DFT results

r2SCAN+rVV10 predicts that CsHgSO4 (C2/m) has a formation energy of -1.57 eV per atom.
r2SCAN+rVV10 predicts that PbSe (P6_3/mmc, #194) has a formation energy of -0.51 eV per atom. Experimentally, PbSe (NaCl type, Fm-3m) has a formation enthalpy of -23.8 kcal/mol (298 K).
DFT (PBEsol) gives CsNa3F4 (Pm-3m, #221) a formation energy of -2.47 eV per atom.
SevenNet-0 (machine-learned potential) predicts that Mo4SSe5Te2 (P3m1, #156) (P3m1 order with 15% unlike pairs) (remark: doubtful: it includes the strain energy of another functional's geometry) has a formation energy of -0.60 eV per atom.
DFT (PBE) predicts that Cu2MoRu (P4/mmm, #123) has a formation energy of 0.31 eV per atom.
r2SCAN meta-GGA gives LiCuF4 (I4_1md, #109) a formation energy of -2.19 eV per atom.
r2SCAN meta-GGA predicts that TiNb2GaC2 (P6_3/mmc, #194) has a formation energy of -0.76 eV per atom.
DFT (PBE) predicts that IrAs2 (Pa-3, #205) has a formation energy of -0.30 eV per atom.
r2SCAN+rVV10 gives KMgSb (P4/nmm, #129) a formation energy of -0.74 eV per atom.
r2SCAN meta-GGA predicts that Pd4Cu3In (I4/mmm, #139) has a formation energy of -0.30 eV per atom.
r2SCAN meta-GGA predicts that K3Si3B2O10Cl (I-4) has a formation energy of -2.72 eV per atom.
DFT (PBEsol) predicts that Mg4Tl3Ag (Im-3m, #229) has a formation energy of -0.08 eV per atom.
r2SCAN+U gives Sn2SiO4 (C2/c) a formation energy of -2.13 eV per atom.
r2SCAN+D3 gives XeCl2 (P4_2/mnm, #136) a formation energy of -0.11 eV per atom.
r2SCAN+rVV10 gives V2O5 (Pnma, #62) a formation energy of -2.48 eV per atom. Measurements on V2O5 (Pmmn) find a formation enthalpy of -1551 kJ/mol (powder, 298 K, standard enthalpy quoted from the CRC Handbook).
r2SCAN meta-GGA gives NaCaSbTe3 (P3m1, #156) a formation energy of -0.95 eV per atom.